First-principles data

1. CaMnP2O7 [P-1]: r2SCAN+U (remark: without LO-TO splitting) highest zone-center phonon frequency 1170 cm-1
2. Zr2Cd [I4/mmm]: HSE (remark: without LO-TO splitting) highest zone-center phonon frequency 199 cm-1
3. MgGaAlO₄ [No. 74], on the lattice of MgInAlO4: GGA-PBEsol (remark: without LO-TO splitting) highest zone-center phonon frequency 620 cm-1
4. Ag₃CuAl₂ [No. 156]: PET-OMAD-S (machine-learned potential) (remark: without LO-TO splitting) highest zone-center phonon frequency 324 cm-1
5. SnSi₃ [No. 115], at 2 GPa: r²SCAN (remark: without LO-TO splitting) highest zone-center phonon frequency 474 cm-1
6. AlSiCN [No. 156]: PET-OMAD-S (machine-learned potential) (remark: without LO-TO splitting) highest zone-center phonon frequency 788 cm-1
7. CrFe₅Zn₂ [No. 139]: GGA-PBEsol (remark: doubtful; without LO-TO splitting) highest zone-center phonon frequency 278 cm-1
8. Ti₃O [No. 65]: GGA-PBEsol (remark: without LO-TO splitting) highest zone-center phonon frequency 605 cm-1
9. MgGaScSe₂Te₂ [No. 5]: r²SCAN (remark: without LO-TO splitting) highest zone-center phonon frequency 279 cm-1
10. Sn₂C [No. 225]: PET-OMat-S (machine-learned potential) (remark: without LO-TO splitting) highest zone-center phonon frequency 118 cm-1
11. Hg₂ZnSeTe₂ [No. 44], at 3 GPa: r²SCAN (remark: without LO-TO splitting) highest zone-center phonon frequency 194 cm-1
12. LiAgPbF₆ [No. 149]: r²SCAN (remark: without LO-TO splitting) highest zone-center phonon frequency 473 cm-1
13. SiO2 [C2], -1.6% biaxial strain in the (010) plane: HSE (remark: without LO-TO splitting) highest zone-center phonon frequency 1239 cm-1; vs observed: unstrained SiO2 (P42/mnm): highest zone-centre phonon = 966.2 cm⁻¹ (Raman)
14. CdIn₂PbO₆ [No. 148]: r²SCAN (remark: without LO-TO splitting) highest zone-center phonon frequency 598 cm-1
15. InAlSb₂ [No. 156], -1.5% biaxial strain in the (0001) plane: GGA-PBEsol (remark: without LO-TO splitting) highest zone-center phonon frequency 310 cm-1
16. Au₆LiAg [No. 65], +1.5% uniaxial strain along [010], other dimensions held: GGA-PBEsol (remark: without LO-TO splitting) highest zone-center phonon frequency 282 cm-1